When In substituting for Zn (site 3 of 3) in Cd3Zn3S4Te2 (P3m1) (1 in 12) is calculated with r2SCAN meta-GGA, the a-axis lattice constant is 4.187 Å, the unit cell dimension c is 20.44 Å, the average bond length at the dopant site (4 nearest neighbors) is 2.711 Å and the ΔV/V (per-atom volumes) is 1.855 %.

When Rb4KF5 (I4/mmm, tetragonal) is calculated with HSE06 hybrid DFT, the a-axis lattice constant is 3.986 Å, the unit cell dimension c is 28.13 Å, the density is 3.536 g/cm3, the average nearest-neighbor distance ⟨dNN⟩ is 2.767 Å and the shortest interatomic distance is 2.706 Å.

When Mg2CdHgS2Se2 (Pmm2, orthorhombic) ((010) in-plane biaxial strain of -1.5%) is calculated with r2SCAN meta-GGA, the a-axis lattice constant is 4.129 Å, the lattice constant b is 8.542 Å, the unit cell dimension c is 5.773 Å, the density is 4.761 g/cm3, the average nearest-neighbor distance ⟨dNN⟩ is 2.503 Å and the shortest Mg nearest-neighbour distance is 2.447 Å.

When a Bi-for-P substitution (site 1 of 3) in α-Zn3P2 (P42/nmc, tetragonal) (site fraction 1/16) is calculated with r2SCAN meta-GGA, the a-axis lattice constant is 8.096 Å, the unit cell dimension c is 11.42 Å, the average bond length at the dopant site (4 nearest neighbors) is 2.628 Å and the ΔV/V (per-atom volumes) is 2.377 %.

We ran r2SCAN meta-GGA on Heusler Co2FeSi and found that its a-axis lattice constant is 5.600 Å, its density is 7.632 g/cm3, its average nearest-neighbor distance ⟨dNN⟩ is 2.425 Å, its shortest Si nearest-neighbour distance is 2.425 Å and its d_max from Si to its first coordination shell is 2.425 Å. When it is measured, a = 5.64 Å (Heusler).

We ran r2SCAN meta-GGA on stishovite (SiO2) and found that its a-axis lattice constant is 4.183 Å, its unit cell dimension c is 2.673 Å, its density is 4.266 g/cm3, its average nearest-neighbor distance ⟨dNN⟩ is 1.762 Å, its shortest O nearest-neighbour distance is 1.762 Å and its d_max from O to its first coordination shell is 1.810 Å. Experimentally, SiO2 (P42/mnm) has a = 4.179, c = 2.665 Å (powder) and a density of 4.2874 g/cm³ (stishovite, 298 K, X-ray diffraction).

When a Pb-for-Mo substitution in Ta3Mo2 (I4/mmm, tetragonal) (site fraction 1/10) is calculated with r2SCAN meta-GGA, the a-axis lattice constant is 3.246 Å, the unit cell dimension c is 16.35 Å, the average bond length at the dopant site (8 nearest neighbors) is 2.903 Å and the ΔV/V (per-atom volumes) is 2.014 %.

We ran HSE06 hybrid DFT on SrCaMgPAs (Cmc21, orthorhombic) ((100) in-plane biaxial strain of +3.6%) and found that its a-axis lattice constant is 4.233 Å, its lattice constant b is 17.22 Å, its unit cell dimension c is 7.516 Å, its density is 3.127 g/cm3, its average nearest-neighbor distance ⟨dNN⟩ is 2.791 Å and its shortest Mg nearest-neighbour distance is 2.559 Å.

When monoclinic Cu2GeS3 (Cc, monoclinic) is calculated with MS2, the a-axis lattice constant is 6.412 Å, the lattice constant b is 11.209 Å, the unit cell dimension c is 6.437 Å and the ∠(a, c) is 108.95 deg. In the lab, Cu2GeS3 (Cc) shows a = 5.3 Å (on the paper's own axes).

We ran r2SCAN meta-GGA on AgCuZn4 (C2/m, monoclinic) ((100) in-plane biaxial strain of -3%) and found that its a-axis lattice constant is 9.324 Å, its lattice constant b is 3.307 Å, its unit cell dimension c is 5.615 Å, its density is 8.713 g/cm3, its average nearest-neighbor distance ⟨dNN⟩ is 2.594 Å and its shortest Zn nearest-neighbour distance is 2.573 Å.

We ran r2SCAN meta-GGA on Y5ScSb6 (C2/m, monoclinic) and found that its a-axis lattice constant is 7.541 Å, its lattice constant b is 13.06 Å and its unit cell dimension c is 7.542 Å.

We ran r2SCAN meta-GGA on SrAl2As2 (P63/mmc) and found that its a-axis lattice constant is 4.036 Å, its unit cell dimension c is 17.56 Å, its density is 3.906 g/cm3, its average nearest-neighbor distance ⟨dNN⟩ is 2.658 Å and its shortest interatomic distance is 2.539 Å.

When Ge substituting for Si (site 4 of 4) in IrPt2PdSi4 (Pm) (6.25% Ge) is calculated with r2SCAN meta-GGA, the a-axis lattice constant is 5.546 Å, the lattice constant b is 3.557 Å, the unit cell dimension c is 6.029 Å, the average bond length at the dopant site (8 nearest neighbors) is 2.627 Å and the ΔV/V (per-atom volumes) is 0.585 %.

We ran r2SCAN meta-GGA on Ta6O (C2/m, monoclinic) (at a pressure of 20 GPa) and found that its a-axis lattice constant is 4.762 Å, its lattice constant b is 9.383 Å, its unit cell dimension c is 4.757 Å, its density is 17.31 g/cm3, its average nearest-neighbor distance ⟨dNN⟩ is 2.124 Å and its shortest O nearest-neighbour distance is 2.021 Å.

We ran HSE06 hybrid DFT on CdZn4Se3Te2 (Cm, monoclinic) ((001) in-plane biaxial strain of +0.8%) and found that its a-axis lattice constant is 14.05 Å, its lattice constant b is 4.240 Å, its unit cell dimension c is 10.36 Å, its density is 5.394 g/cm3, its average nearest-neighbor distance ⟨dNN⟩ is 2.539 Å and its shortest Se nearest-neighbour distance is 2.489 Å.

When B4PAsSb2 (I-42m, tetragonal) is calculated with r2SCAN meta-GGA, the a-axis lattice constant is 4.946 Å, the unit cell dimension c is 9.973 Å, the density is 5.344 g/cm3, the average nearest-neighbor distance ⟨dNN⟩ is 2.078 Å, the shortest Sb nearest-neighbour distance is 2.231 Å and the d_max from Sb to its first coordination shell is 2.231 Å.

When Nb4C2SeSTe2 (Cm, monoclinic) ((100) in-plane biaxial strain of +1.5%) is calculated with r2SCAN+D3(BJ), the a-axis lattice constant is 19.30 Å, the lattice constant b is 3.400 Å, the unit cell dimension c is 5.880 Å, the density is 6.886 g/cm3, the average nearest-neighbor distance ⟨dNN⟩ is 2.429 Å and the shortest Se nearest-neighbour distance is 2.619 Å.

When Li2BaCaAs2 (P-3m1, trigonal) is calculated with DFT (PBEsol), the a-axis lattice constant is 4.507 Å, the unit cell dimension c is 7.814 Å, the density is 4.121 g/cm3 and the average nearest-neighbor distance ⟨dNN⟩ is 2.807 Å.

We ran DFT (PBEsol) on fcc ErH2 and found that its a-axis lattice constant is 5.146 Å, its density is 8.249 g/cm3, its average nearest-neighbor distance ⟨dNN⟩ is 2.228 Å, its shortest H nearest-neighbour distance is 2.228 Å and its d_max from H to its first coordination shell is 2.228 Å. Experimentally, it has a = 5.123 Å (fcc) and a density of 8.36 g/cm³ (fluorite).

When perovskite KZnF3 is calculated with r2SCAN meta-GGA, the a-axis lattice constant is 4.046 Å. When KZnF3 (Pm-3m) is measured, a = 4.05 Å.

We ran r2SCAN meta-GGA on In2Ga2Al3Sb7 (P1, triclinic) and found that its a-axis lattice constant is 4.433 Å, its lattice constant b is 7.671 Å and its unit cell dimension c is 13.31 Å.

When KAsSe2 (Cc, monoclinic) is calculated with LAK, the a-axis lattice constant is 7.850 Å, the lattice constant b is 10.737 Å, the unit cell dimension c is 12.923 Å and the ∠(a, c) is 108.77 deg.

When ScSb3Se4TeS (Pm, monoclinic) (at a pressure of 1.5 GPa) is calculated with HSE06+D3, the a-axis lattice constant is 6.946 Å, the lattice constant b is 3.940 Å, the unit cell dimension c is 9.802 Å, the density is 5.647 g/cm3, the average nearest-neighbor distance ⟨dNN⟩ is 2.672 Å and the shortest Sc nearest-neighbour distance is 2.707 Å.

We ran HSE06 hybrid DFT on Cd2SnSe4 (I-42m, tetragonal) and found that its a-axis lattice constant is 6.146 Å and its unit cell dimension c is 11.28 Å.